When Zr2Cu2Ag in P4/mbm, #127 is calculated with DFT (r2SCAN), the modulus of the copper nuclear quadrupole coupling e²Qq/h is 9.15 MHz, the highest nuclear quadrupole resonance frequency of copper is 5.24 MHz, the main component Vzz of the EFG tensor at Ag is 11.0 ×10²¹ V/m² and the asymmetry parameter η of the Ag EFG tensor is 0.00. We ran HSE06 with spin-orbit coupling on CsCu5Se3 in Pmma and found that its DOS effective mass of electrons in the n region is 0.64 mₑ and its calculated offset of the lowest direct gap above the band gap is 0.03 eV. We ran r2SCAN+rVV10 on C14H15N3S in P-1 and found that its energy above hull (E_hull) is 185 meV per atom, its cohesion energy is 4.89 eV per atom and its crystallographic density Dx is 1.36 g/cm3. When La2Mg15Al2 in R-3m, #166 is calculated with DFT (r2SCAN), the unscreened Drude plasma frequency ħω_p is 2.96 eV, the minimum unscreened plasma energy over polarizations is 2.88 eV, the lowest bulk plasmon energy is 11.09 eV, the plasmonic quality factor −ε1/ε2 at 633 nm is 0.90, the solar absorptivity of the opaque material is 28 % and the daylight transmission at 10 nm thickness is 19 %. We ran r2SCAN + SOC on MnFeCo2 in P4/mmm and found that its MCA constant is -0.071 MJ/m³, its magnetocrystalline energy is -0.0051 meV per magnetic atom and its μ₀M_spin is 2.33 T. When brucite (Mg(OH)2) is calculated with r2SCAN+rVV10 shifted to the HSE06 gap, the refractive index at 589 nm (E ⊥ c) is 1.56 and the refractive index n in the crystallographic c direction at λ = 589 nm is 1.59. Experimentally, it has a refractive index of 1.56 (brucite, at 589 nm, in the basal plane) and a refractive index of 1.58 (at 589 nm, along c). We ran HSE06 + SOC on AgAuS in P21/m and found that its electrical conductivity per relaxation time σ/τ of the undoped material at 600 K is 0.0030 ×10¹⁸ per Ω m s and its electrical conductivity per relaxation time σ/τ of the undoped material at 900 K is 0.062 ×10¹⁸ per Ω m s. When SrAg2In in F-43m, #216 is calculated with DFT (LDA), the lowest q = 0 optical phonon frequency ν_opt (minus sign if imaginary) is 78.73 cm^-1.